First-principles data

crystal & space group & functional & remark & enthalpy of formation [eV per atom] & experiment \\
\hline
Li2SiO3 & Cmc21 & r2SCAN & doubtful: it includes the strain energy of another functional's geometry & -2.78 & formation enthalpy = -1648.1 kJ/mol (298 K) \\
ordered CaBr₀.₅Cl₁.₅ & C2 & r²SCAN+rVV10 & - & -2.65 & - \\
LiSiB & F4̄3m & HSE06 & - & -0.17 & - \\
UAsN & P4/nmm & r2SCAN & - & -1.19 & - \\
Pd₂Ag₃ & P3̄m1 & PBEsol & - & 0.19 & - \\
Rb2CdAu4Te4 & C222 & r²SCAN+rVV10 & - & -0.47 & - \\
rhombohedral Al₄C₃ & - & PBE & doubtful: it includes the strain energy of another functional's geometry & -0.14 & formation enthalpy = -51.6 kcal/mol (298 K) \\
AlTiTaO₆ & P2 & r2SCAN & - & -3.21 & - \\
RbKCoO3 & Cmcm & r²SCAN+U & - & -1.32 & - \\
SrAg2Sn2 & I4/mmm & rev-vdW-DF2 & - & -0.30 & - \\
anti-Ruddlesden-Popper Ba4Sb2O & I4/mmm & SCAN & - & -1.74 & - \\
Li₅Au₈Sn₃ & Pm3̄m & PBEsol & - & -0.43 & - \\
Mn₄CuSn₂Sb₂ & Pmm2 & r2SCAN & - & -0.09 & - \\
NaBaF₃ & Pm3̄m & r2SCAN & - & -3.58 & - \\
TiWRuC & P-6m2 & r2SCAN & - & -0.40 & - \\
tetragonal BaMoO₄ & - & revTPSS & doubtful: it includes the strain energy of another functional's geometry & -2.50 & formation enthalpy = -370 kcal/mol (298 K) \\
NiP8 & C2/m & r2SCAN & - & -0.11 & - \\
Tl3Bi2Mn2Cl13 & Cm & r2SCAN & - & -1.27 & - \\
RbAgO₂ & Pmmm & r2SCAN & - & -0.74 & - \\
CuTe & Cmcm & r2SCAN & - & -0.03 & CuTe (Pmmn): formation enthalpy = -23.6 kJ/mol, or -0.1223 eV/atom (powder, 298 K, emf) \\
WIF₂ & Cmcm & r²SCAN+U+rVV10 & - & -1.60 & - \\
RaGaBO₄ & I4̄ & r2SCAN & - & -2.45 & - \\
Hf₂NH & P3m1 & r2SCAN & - & -1.25 & - \\
LiBaBi & P6₃/mmc & PBEsol & - & -0.88 & - \\
Rb₂AgScF₆ & Fm3̄m & r²SCAN+rVV10 & - & -3.22 & - \\
CsSbO₃ & R3̄ & r2SCAN & - & -1.71 & - \\
Sr₂ZnAs₂ & Pmmn & r²SCAN+rVV10 & - & -1.15 & - \\
Sr2GeTeSe3 & Ama2 & r2SCAN & - & -1.41 & - \\
trirutile Cr₂TeO₆ & - & PBE & - & -1.53 & - \\
Ti₂CuAl & P4/mmm & PBE & - & -0.26 & - \\
HfMn5Rh6 & C2/m & r2SCAN & - & -0.58 & - \\
Zr₂Si & I4/mcm & r²SCAN+rVV10 & - & -0.84 & formation enthalpy = -210 kJ/mol, or -0.724 eV/atom (298 K) \\